We ran r2SCAN on YSe<sub>2</sub> in Immm and found that its calculated band gap E<sub>g</sub> is 0.5 eV.
We ran vdW-DF3-opt2 on Zn<sub>2</sub>MoO<sub>4</sub>(TeO<sub>3</sub>) in P2<sub>1</sub> and found that its calculated band gap E<sub>g</sub> is 3.3 eV.
We ran r2SCAN on ScMg<sub>4</sub>Zn<sub>7</sub> in P3m1 and found that its calculated band gap E<sub>g</sub> is 0.0 eV.
When CaPbCl4 in P4/mmm is calculated with r2SCAN-L, the calculated band gap E<sub>g</sub> is 3.6 eV.
When Si<sub>6</sub>GeC<sub>5</sub> in P31m ([1-100]–[0001] shear strain: +4.5%) is calculated with TPSS, the calculated band gap E<sub>g</sub> is 1.4 eV.
When BeMn<sub>3</sub>Te<sub>4</sub> in P-4m2 is calculated with r2SCAN, the calculated band gap E<sub>g</sub> is 1.6 eV.
When HfZrCSe in R3m is calculated with WC, the calculated band gap E<sub>g</sub> is 0.0 eV.
We ran HSE06 on Pt2NiGe in I4/mcm and found that its calculated band gap E<sub>g</sub> is 0.0 eV.
We ran r2SCAN on MgGaAlO<sub>4</sub> in R3m (fixed MgInAlO<sub>4</sub> cell) and found that its calculated band gap E<sub>g</sub> is 2.9 eV.
When Ca<sub>2</sub>CrP<sub>3</sub> in P-1 (-2% (001) biaxial strain) is calculated with HSE06, the calculated band gap E<sub>g</sub> is 0.0 eV.
When MgAgGaTe<sub>3</sub> in Cm is calculated with evGW0@PBEsol, the calculated band gap E<sub>g</sub> is 1.1 eV.
We ran r2SCAN on V<sub>2</sub>MnPd<sub>9</sub> in P4/mmm and found that its calculated band gap E<sub>g</sub> is 0.0 eV.
When Sr<sub>2</sub>GdUO<sub>6</sub> in Fm-3m is calculated with HSE06, the calculated band gap E<sub>g</sub> is 3.3 eV.
When ZnH<sub>2</sub> in I-42d is calculated with HSE06, the calculated band gap E<sub>g</sub> is 4.6 eV.
In experiments on AgSCN (C2/c), the band gap is 3.4 eV (powder, nanostructure, diffuse reflectance). When orthorhombic AgSCN is calculated with HSE06, the calculated band gap E<sub>g</sub> is 3.5 eV.
We ran r2SCAN on Ag2Zn4Ga in C2/m and found that its calculated band gap E<sub>g</sub> is 0.0 eV.
When Mg<sub>2</sub>KGaS<sub>4</sub> in I-42m (fixed Mg<sub>2</sub>AgGaS<sub>4</sub> cell) is calculated with LDA, the calculated band gap E<sub>g</sub> is 3.1 eV.
We ran HSE06 on Mo<sub>2</sub>AuC in P6<sub>3</sub>/mmc (fixed Nb<sub>2</sub>AuC cell) and found that its calculated band gap E<sub>g</sub> is 0.0 eV.
When Y<sub>2</sub>Mo<sub>2</sub>O<sub>7</sub> pyrochlore (+1.6% [001] uniaxial strain) is calculated with PBEsol, the calculated band gap E<sub>g</sub> is 0.0 eV.
When half-Heusler TiPtSn in F-43m is calculated with HSE06, the calculated band gap E<sub>g</sub> is 1.3 eV.
As measured, CaTiO3 (perovskite, Pnma) has a band gap of 3.49 eV (commercial sample). We ran PBEsol+U on tetragonal CaTiO<sub>3</sub> in I4/mcm and found that its calculated band gap E<sub>g</sub> is 2.7 eV.
When Na<sub>2</sub>MgAlF<sub>7</sub> in Imma is calculated with r2SCAN, the calculated band gap E<sub>g</sub> is 7.8 eV.
We ran HSE06 on Gd<sub>3</sub>MoO<sub>7</sub> in Pnma and found that its calculated band gap E<sub>g</sub> is 1.5 eV.
When K<sub>2</sub>TiRuC<sub>6</sub> in Fm-3m (fixed K<sub>2</sub>TiRuO<sub>6</sub> cell) is calculated with HSE06, the calculated band gap E<sub>g</sub> is 0.0 eV.